Volume, by material and method

(C2H7ON4)(C2N3) (C2/c). Calculations give 9.39 Å³/atom with r²SCAN+rVV10. In the lab it is 9.76 Å³/atom (130 K, diffraction).

Hg(C5H3N6)2·2H2O (P21/c). Calculations give 10.24 Å³/atom with r²SCAN+rVV10. Measurements give 10.88 Å³/atom (296 K, diffraction).

cubic Lu2O3. Calculations give 14.24 Å³/atom with DFT (PBE), 13.3 Å³/atom with DFT-LDA and 13.72 Å³/atom with DFT (PBEsol). In the lab it is 14.04 Å³/atom (diffraction).

ZnC4N4H2S6 (Pbcn). Calculations give 16.19 Å³/atom with r²SCAN+rVV10. Measurements give 16.62 Å³/atom (293 K, diffraction).

Nd2Ti2O7 (P21). Calculations give 12.71 Å³/atom with DFT (PBE), 12.33 Å³/atom with PBE0 and 12.33 Å³/atom with HSE06 hybrid DFT. Experiment gives 12.25 Å³/atom (diffraction).

Na2CuSi4O10 (P-1). Calculations give 12.55 Å³/atom with r2SCAN meta-GGA and 12.55 Å³/atom with r²SCAN+U. Experiment gives 12.58 Å³/atom (diffraction).

Mn3O4 (I41/amd). Calculations give 11.31 Å³/atom with DFT (PBE), 11.12 Å³/atom with r2SCAN meta-GGA and 11.23 Å³/atom with HSE06 hybrid DFT. Measurements give 11.25 Å³/atom (295 K, diffraction), 11.22 Å³/atom (diffraction), 11.16 Å³/atom (diffraction) and 11.21 Å³/atom (diffraction).

NdGa3(BO3)4 (R32). Calculations give 9.72 Å³/atom with r²SCAN+rVV10, 9.79 Å³/atom with r2SCAN meta-GGA and 9.8 Å³/atom with HSE06 hybrid DFT. Measurements give 9.77 Å³/atom (diffraction).

Rb2HgO2 (I4/mmm). Calculations give 24.36 Å³/atom with r2SCAN meta-GGA, 24.09 Å³/atom with DFT (PBEsol) and 22.69 Å³/atom with DFT-LDA. Experiment gives 24.20 Å³/atom (diffraction).

HoMnGe (Pnma). Calculations give 19.5 Å³/atom with r2SCAN meta-GGA and 19.08 Å³/atom with DFT (PBE). In the lab it is 19.36 Å³/atom (diffraction).

LaRuSn3 (Pm-3n). Calculations give 23.69 Å³/atom with r2SCAN meta-GGA. In the lab it is 23.34 Å³/atom (diffraction).

monoclinic Fe2(SO4)3. Calculations give 12.49 Å³/atom with HSE06 hybrid DFT and 12.28 Å³/atom with r²SCAN+U. Measurements give 12.11 Å³/atom (diffraction) and 11.60 Å³/atom (diffraction).

Rb2AgAu3I8 (C2/c). Calculations give 36.16 Å³/atom with r²SCAN+rVV10. Experiment gives 36.73 Å³/atom (diffraction).

VSe (P63/mmc). Calculations give 16.62 Å³/atom with DFT (PBEsol), 18.42 Å³/atom with r2SCAN meta-GGA and 17.55 Å³/atom with HSE06+D3. In the lab it is 16.59 Å³/atom (diffraction).

K11LiMn4O16 (I-42m). Calculations give 16.66 Å³/atom with r²SCAN+U. Experiment gives 16.95 Å³/atom (diffraction).

BaP2O6 (P21/c). Calculations give 14.06 Å³/atom with r2SCAN meta-GGA and 13.77 Å³/atom with r²SCAN+rVV10. Measurements give 13.94 Å³/atom (diffraction).